Calculated properties

ordered YIn0.5Al0.5 (No. 225); r2SCAN; formation energy from the elements -0.50 eV atom⁻¹
CaRhSi3 (Cmmm); r2SCAN; formation energy from the elements -0.59 eV atom⁻¹
ZnBeSe2 (zinc beryllium selenide) (No. 8); HSE06; formation energy from the elements -0.88 eV atom⁻¹
Na2(OH)I (Pnma); PBE; formation energy from the elements -1.30 eV atom⁻¹
Sn2Sb12P7 (P-3); r2SCAN; formation energy from the elements 0.11 eV atom⁻¹
Ag2GeTe2 (P-3m1); PBE; formation energy from the elements -0.05 eV atom⁻¹
CaBi2Te4 (calcium bismuth telluride) (No. 166); r2SCAN+rVV10; formation energy from the elements -0.72 eV atom⁻¹
Cu3SbS3 (R3c); HSE06; formation energy from the elements -0.30 eV atom⁻¹; vs measured: Cu3SbS3 (P21/c): formation enthalpy -219 kJ/mol (powder, 298 K, EMF with a Cu+ solid electrolyte)